Calculated properties

| Crystal | Space group | System | Functional | Remark | Result | experiment |
|---|---|---|---|---|---|---|
| orthorhombic TiSi(001)/antifluorite Na₂O(110) interface | - | - | r2SCAN+rVV10 with HSE06 band edges | this method failed a lab check: a barrier's change between two metals on one substrate | φ_Bn 0.485 eV; φ_Bp 3.11 eV | - |
| Nd₂TiVO₆ | No. 14 | - | HSE | 4f levels left out | computed band gap 1.48 eV | - |
| TmPO₄ | No. 141 | - | r²SCAN | - | volume per atom 11.5 Å3/atom | volume 11.62 Å³/atom (diffraction) |
| SnCl₄·8H₂O | No. 15 | - | r2SCAN+rVV10 shifted to the HSE06 gap | - | n_b(589 nm) 1.59; refractive index at 589 nm at 16° to the c axis 1.60; n(589 nm) at 15° from the a axis 1.62 | - |
| Y₆PtTe₃Se₂ | No. 12 | - | r2SCAN+rVV10 | - | ω_p 2.26 eV; √⟨v_F²⟩ 3.44 ×10⁵ m/s; ρ_0λ product 35.9 ×10⁻¹⁶ Ω m²; plasma frequency along the direction where it is lowest 1.89 eV; ω_p,max 2.63 eV; resistivity × MFP along the best axis 28.2 ×10⁻¹⁶ Ω m² | - |
| Si₀.₅₉Zn₀.₂₃Y₀.₁₁Na₀.₀₇O₁.₆₁ glass | - | - | r2SCAN+rVV10 | a learned potential made the glass | phonon heat capacity C_v(500 K) in the harmonic approximation 0.780 J g⁻¹ K⁻¹; phonon heat capacity C_v(600 K) in the harmonic approximation 0.821 J g⁻¹ K⁻¹ | - |
| Pb₆CdTe₇ | No. 148 | - | HSE | - | computed direct band gap 1.47 eV | - |
| amorphous SiO₂/predominantly crystalline HfO₂ with an oxide layer of 75% barium and 25% calcium | - | - | r²SCAN | a learned potential made the glass | threshold voltage shift -1.330 V; additional thickness 2.842 angstrom; formation energy per cation from the crystalline oxide -1.245 eV | - |
| Sc4BiTe2S | Pmmm | - | PET-OMat-S (machine-learned potential) | - | G_Hill 29.56 GPa; Young's modulus (Voigt–Reuss–Hill average) 77.22 GPa; highest phonon frequency at q = 0 for the cell used in the calculation 271.4 cm^-1; ν (Hill average) 0.306; longitudinal sound speed in the polycrystalline material 4.267 km s⁻¹; polycrystalline transverse sound velocity 2.255 km s⁻¹ | - |
| Zr2Br3Cl3 | P-62m | - | r2SCAN+rVV10 | - | electron effective mass 2.20 m0 | - |
| K₂Pd(SeO₄)₂ | No. 2 | - | HSE | - | computed band gap 3.85 eV | - |
| Mo₂PtC | No. 164 | - | PET-OMAD-S (machine-learned potential) | - | G_Hill 120.9 GPa; Young's modulus (Voigt–Reuss–Hill average) 315.3 GPa; elastic modulus C11 377.3 GPa; elastic modulus C12 187.9 GPa; elastic modulus C13 198.3 GPa; elastic modulus C33 525.6 GPa | - |
| As2SO6 | P21212 | Ge on As's site, in the growth that favours it most | r2SCAN+rVV10 with HSE06 band edges | - | formation energy with the Fermi level at midgap 0.96 eV | - |
| KPu(SO₄)₂ | No. 2 | - | r²SCAN | - | magnitude of the spin contribution to the plutonium magnetic moment in the presence of SOC 4.36 Bohr magnetons; net spin moment with SOC 4.85 μB per formula unit | - |
| Rb2WS4 | Pnma | (101) surface, ending in 2 S over Rb | r2SCAN+rVV10 | - | surface formation energy 0.28 J/m² | - |
| YNbRh₂Sb₂ | No. 31 | - | r²SCAN | - | c-axis electron effective mass 0.55 m0; electron mass parallel to the a-axis 0.90 m0; m_e* along b 2.0 m0 | - |